DFT results

Formula  Symmetry  Case  measured  Functional  Remark  Result
Ca5Cu2Zn intermetallic  #140  -  -  r²SCAN  metallic, and in good metals electrons carry most of the heat  bulk over shear modulus 2.08; longitudinal sound speed 4.18 km/s; transverse sound speed 2.26 km/s; mean sound speed 2.52 km/s; Debye temperature 248 K; minimum lattice thermal conductivity 0.53 W/(m K)
cubic perovskite lead titanate  -  -  PbTiO3 (P4mm): volume 12.62 Å³/atom (298 K, diffraction)  r²SCAN  -  volume 12.2 Å³/atom
Ag3Se4Cl  #5  -  -  HSEsol  -  formation energy -0.14 eV/atom
Sc2Co3Ga4  Fmmm  -  -  r²SCAN  -  log moment slope with log volume 1.26; hydrostatic bulk modulus 115 GPa
Zr2Pd2In intermetallic  #136  -  -  r²SCAN  metallic, and in good metals electrons carry most of the heat  bulk over shear modulus 2.98; longitudinal sound speed 4.77 km/s; transverse sound speed 2.30 km/s; mean sound speed 2.58 km/s; Debye temperature 287 K; minimum lattice thermal conductivity 0.73 W/(m K)
Rb3Cu2Br7 (rubidium copper bromide)  #68  -  -  r²SCAN+SOC  -  orbital moments (spins along b, Cu) 0.012 μB; orbital moments (spins along a, Cu) 0.020 μB
LaMg3Sb3  P63/mmc  -  -  r²SCAN+rVV10  -  formation energy -0.77 eV/atom
MnV11N6H2  P1  -  -  GGA-PBEsol  -  density 6.34 g/cm³; energy above competing phases 45 meV/atom; states at Fermi level 0.67 per eV per atom
Ca3Pd4Sb2 (calcium palladium antimonide)  #12  -  -  r²SCAN  -  mean Bader basin volume (Ca) 14.5 Å³; mean Bader basin volume (Pd) 24.7 Å³; mean Bader basin volume (Sb) 30.6 Å³
LiGaCl4  P21/c  (010) surface, ending in Li over Cl  -  r²SCAN  -  outer atoms move out from slab middle (Li) -0.60 Å
4H SiC(10-10)/Cu3AsS4(110) (Pmn21)  -  -  -  r²SCAN+rVV10  -  work of separation 2.07 J/m²; shortest distance across 1.84 Å; interface dipole 0.01 eV
WC-type HfS  P-6m2  -2.4% biaxial strain in the (11-20) plane  -  GGA-PBEsol  -  volume 16.2 Å³/atom
RhZn13 intermetallic  #12  -  -  r²SCAN  -  volume 14.2 Å³/atom
CuSiAsSe  #160  -  -  TPSS  doubtful: it includes the strain energy of another functional's geometry  formation energy -0.11 eV/atom
orthorhombic lithium superoxide  -  -  -  r²SCAN  may be too low, without LO-TO splitting  highest phonon frequency 1247 cm-1
Y12ZrIn3 intermetallic  #123  -  -  r²SCAN  -  field gradient Vzz (Zr) -3.63 ×10²¹ V/m²; field gradient's asymmetry (Zr) 0.00; quadrupole coupling size (Zr) 15.5 MHz; highest NQR line (Zr) 4.64 MHz
Ag2TeS3  Cc  Se substituting for S (site 3 of 3), 4.17% Se  -  HSE  -  calculated widest gap near the Fermi level 2.445 eV; calculated gap between filled and empty levels 2.445 eV
Ti3SiN2  #194  dilute B substitutional on N  -  r²SCAN  with a chemical potential of -2.68 eV for the replaced atom  heat of solution from its element -0.20 eV
LiPt7 intermetallic  #225  -  -  r²SCAN  -  formation energy -0.27 eV/atom
YGaH6 (yttrium gallium hydride)  #166  +2% biaxial strain in the (0001) plane, other dimensions held  -  LAK  -  density of states within about 0.2 eV of the Fermi level 0.049 states/eV per atom
ordered Mg0.2Cd0.2Zn0.6O  #160  -  -  GGA-PBEsol  doubtful  mean lattice thermal conductivity at 300 K 13.59 W/(m K); lattice thermal conductivity along the c axis at 300 K 5.500 W/(m K)
SnGeF6  R-3  -  -  r²SCAN+rVV10  -  net magnetic moment 0.00 μB/atom
IrNiO4 (iridium nickel oxide)  #109  (110) face, 6.6 Å film  -  GGA-PBEsol  doubtful  largest spin moment on one atom 0.216 μB
BaCdGa2Al intermetallic  #119  -  -  HSE  -  elastic constant C33 94.73 GPa; elastic constant C44 49.66 GPa; Poisson's ratio (Hill average) 0.188; longitudinal speed of sound in a polycrystal 4.235 km/s; transverse speed of sound in a polycrystal 2.626 km/s; elastic Debye temperature 299.4 K